Simulation summary

At the r²SCAN+rVV10 level, F-43m AlP(100) on F-43m ZnS(100), fit 2 shows a minimum film–substrate interatomic distance of 2.30 Å.
At the HSE level, CuAu2Y3Mg3(10-10) in P-62m, No. 189 (film 6.5 angstroms in thickness) shows a theoretical E_gap of 0.0 eV.
According to r²SCAN, glassy tin zinc oxide (Sn0.52Zn0.48O1.52) (remark: a learned potential made the glass) has a static k value of 14.042.
At the LDA level, AlInCu2O4 in P2/m, No. 10 shows an atomic volume of 11 Å³/atom.
At the r²SCAN+rVV10 level, amorphous Si92Al8 oxide (remark: a learned potential made the glass; the cells have voids) shows a harmonic vibrational heat capacity per unit mass at 500 K of 0.972 J/g·K and a harmonic vibrational heat capacity per unit mass at 600 K of 1.04 J/g·K.
According to r²SCAN+rVV10, ZrP2S8(001) in P-4n2, No. 118 (terminated by half a layer of S over P) has a change in distance of the outermost S atoms from the slab midplane on relaxation of 0.04 Å.
According to LDA (VWN), AlMn in Pm-3m, No. 221 (biaxial ε∥ = +2.4%, (001) plane) has an electronic DOS in a window of about ±0.2 eV centered on the Fermi energy of 0.965 states/eV per atom, a mean carrier speed at the Fermi energy of 2.823 10⁵ m/s, an electron spin polarization in an energy window around EF of -78.98 % and a largest single-site spin moment (m_max) of 1.784 μB. As measured, unstrained AlMn (τ, P4/mmm) has an ordered moment of 1.94 μB (for Mn).
At the r²SCAN level, a-Co–B (67 at.% Co and 33 at.% B) (remark: a learned potential made the glass) shows a density ρ of 7.944 g/cc, a CN_avg of 11.8, a bond length (mean) of 2.325 Å and an energy of formation of -0.00981 eV per atom.
According to HSE, CdAgY2 in P4/mmm, No. 123 (+3.6% biaxial strain parallel to (001), zero out-of-plane strain) has a theoretical E_gap of 0.0 eV.
At the r²SCAN+U level, WCa3O6(0001) in R3, No. 146 shows an E_surf of 1.0 J/m^2.
According to r²SCAN+rVV10 with HSE06 band edges, SbI3 on PbFI has a barrier height for electrons going from PbFI to SbI3 of 0.135 eV.
According to r²SCAN, LaFe2B2 in I4/mmm has a color coordinate L* of 72, an a* coordinate in CIELAB color space of -1, a b* coordinate in CIELAB colour space of -2 and a chroma C* of 3.
At the r²SCAN level, Ir3RhSi2(001) in P21/m, No. 11 shows an E_surf of 2.3 J/m^2.
According to r²SCAN, the (100) surface of NdPtGa in Pnma (ending in Nd over Ga) has a workfunction of 2.5 eV.
According to r²SCAN0, BaMn2As2 in I4/mmm (on the r2SCAN structure) has a theoretical E_gap of 1.9 eV. When it is measured, the band gap is 0.86 eV (single crystal, infrared transmission).
At the r²SCAN level, Mo3W2Ta3 in Pmmm, No. 47 shows a ρλ along the worst axis of 9.07 ×10⁻¹⁶ Ω m².
At the HSE level, Ca5Cr3O12Cl in P63 shows a theoretical E_gap of 2.4 eV.
At the r²SCAN level, In2GeS4 in C2/m, No. 12 shows an In-site Vzz of -4.71 ×10²¹ V/m², a ηQ(In) of 0.71, an In quadrupolar coupling constant CQ (absolute value) of 87.8 MHz, an In NQR frequency ν_NQR (highest line) of 14.0 MHz, a Ge-site Vzz of 1.13 ×10²¹ V/m² and a ηQ(Ge) of 0.85.
At the HSE level, interstitial H (H_{i}) in Mo3Y2O12 in Pba2, No. 32 shows a (0/1+) charge transition level above the VBM of 4.08 eV, a (0/1+) charge transition level below the CBM of 0.96 eV, a (1−/0) charge transition level above the VBM of 4.78 eV and a (1−/0) charge transition level below the CBM of 0.25 eV.
At the r²SCAN level, PdNbMnSe4 in Cm, No. 8 shows a mean Bader effective charge QB of Mn of 1.13 e, a mean Bader effective charge QB of Pd of 0.04 e, a mean Bader effective charge QB of Nb of 1.62 e and a mean Bader effective charge QB of Se of -0.70 e.
At the r²SCAN level, Zn3FeTi4 in P4/mmm, No. 123 shows an average local spin moment of iron inside atom-centered spheres of 1.66 μB.
At the r²SCAN level, In2Pd4Sr in I4/mcm, No. 140 shows a Pd 4d electron count per atom (filled states) of 9.4, an occupied Pd 4d band centre relative to EF of -2.84 eV, an In 5s electron count per atom (filled states) of 1.2, an occupied In 5s band centre relative to EF of -5.99 eV, an In 5p electron count per atom (filled states) of 2.1 and an occupied In 5p band centre relative to EF of -2.93 eV.
According to HSE, a neutral vacant Cd site (VCd) (site 1 of 2) in Zn3Cd2Te5 in R3m, No. 160 (vs. pure elements, 40 atoms/cell) (remark: doubtful: it includes the strain energy of another functional's geometry) has an E_form of 3.1 eV.
At the PET-OMAD-S (machine-learned potential) level, Zn3InMgCa in I4/mmm, No. 139 (remark: doubtful: the cell and its end members may not have kept one structure) shows a mixing energy relative to CaMg2Zn3 and CaIn2Zn3 in the P4/mmm structure of -9.274 meV/atom.